| Element | First ionization energy (eV) |
|---|---|
| astatine | 9.32 |
| radon | 10.75 |
| francium | 4.07 |
| radium | 5.28 |
| actinium | 5.38 |
| thorium | 6.31 |
| uranium | 6.19 |
| neptunium | 6.27 |
| plutonium | 6.03 |
| americium | 5.97 |